DFT results

When the 119Sn Mössbauer spectrum of Ca2NiSn3 (Cm) is calculated with DFT (r2SCAN), the average isomer shift relative to CaSnO3 or SnO2 is 2.09 mm/s.

When Ag2HgGeS2Te2 (No. 5) is calculated with DFT (r2SCAN), the a-axis lattice constant is 13.40 angstrom, the length of lattice vector b is 5.975 angstrom, the c-axis length is 5.966 angstrom, the D_calc is 6.189 g/cm3, the mean nearest-neighbour (NN) spacing is 2.462 angstrom and the angle β between the conventional lattice vectors a and c is 114.8 °.

We ran a hybrid's calculation of manganese's light (HSE06 ΔSCF on r2SCAN+U's structure, scaled to measurement) on Mg3Si2O5(OH)4 (No. 157) and found that its Mn²⁺ photoluminescence (PL) energy is 1.52 eV.

When Mg3Mn2O7 (Cmc21) is calculated with Boltzmann equation in r2SCAN+U, the coherence fraction κC/κL at room temperature (r2SCAN+U, BTE) is 13.77 % and the average phonon linewidth-to-frequency ratio at room temperature from the Boltzmann transport equation with r2SCAN+U is 1.80 %.

We ran r2SCAN + spin-orbit coupling on electron carriers in InSb2S4Cl (No. 12) and found that its maximum power factor per unit relaxation time (PF/τ) at room temperature is 10 ×10¹⁰ W/(m K² s), its maximum power factor per unit relaxation time (PF/τ) at 600 K is 17 ×10¹⁰ W/(m K² s) and its maximum power factor per unit relaxation time (PF/τ) at 900 K is 21 ×10¹⁰ W/(m K² s).

We ran DFT (r2SCAN) on La2Pd2SbP (No. 187) and found that its unscreened plasma frequency is 1.51 eV, its Fermi velocity vF (rms) is 2.61 ×10⁵ m/s, its product of resistivity and mean free path is 76.5 ×10⁻¹⁶ Ω m², its ħω_p,min is 0.53 eV, its largest principal value of ωp is 1.81 eV and its ρλ product along the best axis is 54.7 ×10⁻¹⁶ Ω m².

We ran r2SCAN+rVV10 on K2PtSe2 (Immm) and found that its nearest-neighbour Pt–Se distance is 2.49 angstrom and its nearest-neighbour K–Se distance is 3.32 angstrom.

We ran DFT (r2SCAN) on Pu2Pt4GaSi3 (P-4m2) and found that its mean Bader effective charge QB of Pu is 1.56 e, its mean Bader effective charge QB of Pt is -1.53 e, its mean Bader effective charge QB of Ga is 0.54 e and its mean Bader effective charge QB of Si is 0.82 e.

When CaAu4Si (Cmcm) is calculated with DFT (r2SCAN), the ρλ product along the least favorable axis is 28.4 ×10⁻¹⁶ Ω m².

When Ba2AgZn2 (No. 12) is calculated with DFT (r2SCAN), the modulus of rigidity (G) is 7.4 GPa, the Young's modulus (Y) is 20.4 GPa, the negative ratio of transverse to axial strain is 0.37, the D_calc is 5.39 g/cm3, the bulk modulus (K) is 25.1 GPa and the universal anisotropy index A^U is 0.72.

When A15 V3Si (No. 223) is calculated with PBEsol+DMFT, the max. long-lived d moment (PM state) is 0.287 μ_B, the largest instantaneous d-shell magnetic moment is 1.868 μ_B and the quasiparticle mass renormalisation is 1.292.

When SmCu3ScTc3O12 (No. 148) is calculated with r2SCAN+U+rVV10 (remark: 4f levels left out), the computed minimum direct band gap is 0.95 eV.

We ran r2SCAN+rVV10 on HfPdRuCu (No. 123) (1 + 1 superlattice) and found that its electronic density of states near the Fermi level (within about 0.4 eV) is 0.568 states/eV per atom.

When RbCu3SSe (No. 156) is calculated with rev-vdW-DF2, the atomic volume is 25.5 Å³ per atom.

When Y3Fe2B2N3 (I4/mmm) (no spin) is calculated with optB86b-vdW, the electronic density of states near the Fermi level (within about 0.2 eV) is 0.530 states/eV per atom.

When NiPtCu2 (No. 12) is calculated with DFT (r2SCAN), the DOS at the Fermi level (SOC included) is 0.47 per eV per atom and the cohesive energy with SOC is 4.47 eV atom⁻¹.

We ran r2SCAN with hybrid band edges on amorphous Ga0.9Lu0.1O1.5 on 4H-SiC (remark: a learned potential made the glass) and found that its valence band offset (barrier for holes from 4H-SiC into Ga0.9Lu0.1O1.5) is 2.447 eV.

We ran DFT (r2SCAN) on Li2MnSiSe4 (Pmn21) and found that its CBM effective mass is 1.80 m0.

We ran r2SCAN+rVV10 with HSE06 band edges on a K-for-Ba substitution in BaGaAlTe4 (No. 125) (in the growth that favours it most) and found that its ΔEf(q = 0) with the Fermi energy at the VBM is 0.97 eV and its ΔEf(q = -1) with the Fermi energy at the VBM is 1.04 eV.

We ran DFT (r2SCAN) on NbFeRh2 (No. 139) and found that its formation enthalpy is -0.38 eV atom⁻¹.

We ran DFT (r2SCAN) on CuPuZrS4 (No. 74) and found that its formation enthalpy is -1.56 eV atom⁻¹.

We ran DFT (r2SCAN) on PdU2S4 (No. 43) and found that its nearest-neighbour Pd–S distance is 2.39 angstrom and its nearest-neighbour U–S distance is 2.76 angstrom.

We ran r2SCAN+U on monoclinic V2O3 and found that its D_calc is 4.91 g/cm3 and its energy above the convex hull of competing phases is -47 meV/atom. In experiments on V2O3 (R-3c), the density is 4.84 g/cm³ (specific gravity).

We ran hybrid DFT (HSE06) on In2HfS3 (P21/m) and found that its formation enthalpy is -1.05 eV atom⁻¹.

When Cs3CePa3Se8 (R-3m) is calculated with r2SCAN+rVV10, the N_5d(EF) of Ce in states/(eV·Ce atom) is 0.33, the N_4f(EF) of Ce in states/(eV·Ce atom) is 0.39, the N_6d(EF) of Pa in states/(eV·Pa atom) is 0.84, the N_5f(EF) of Pa in states/(eV·Pa atom) is 1.10 and the N_4p(EF) of Se in states/(eV·Se atom) is 0.063.

We ran DFT (r2SCAN) on KSbF4 (No. 59) and found that its C11 is 42.2 GPa, its C12 is 16.4 GPa, its C13 is 15.4 GPa, its C22 is 34.8 GPa, its C23 is 6.4 GPa and its C33 is 35.5 GPa.

When Ba2Mg2GeSi (No. 99) is calculated with DFT (r2SCAN), the ε2^inter(0.5 eV) is 8.3, the ε2^inter(0.75 eV) is 4.4, the ε2^inter(1 eV) is 4.0, the ε2^inter(1.25 eV) is 4.6, the ε2^inter(1.5 eV) is 5.7 and the ε2^inter(2 eV) is 21.

When Bi4Se3STe2 (No. 6) is calculated with DFT-LDA, the CBM effective mass is 0.13 m0.

We ran r2SCAN+rVV10+SOC on Mg3Cd (No. 221) (remark: doubtful) and found that its avg. Fermi velocity vF is 10.60 10⁵ m/s.

We ran DFT (PBEsol) on Sr3Ga2O6 (R-3c) and found that its CBM effective mass is 0.42 m0.

We ran DFT (r2SCAN) on TaNb2MoCo2 (No. 42) and found that its 5d-projected electron count per Ta site in the occupied bands is 3.9, its occupied Ta 5d band center relative to the Fermi level is -2.35 eV, its 4d-projected electron count per Nb site in the occupied bands is 4.3, its occupied Nb 4d band center relative to the Fermi level is -2.34 eV, its 4d-projected electron count per Mo site in the occupied bands is 5.3 and its occupied Mo 4d band center relative to the Fermi level is -2.31 eV.

When CdNiF5 (No. 15) is calculated with hybrid DFT (HSE06), the computed band gap is 2.99 eV.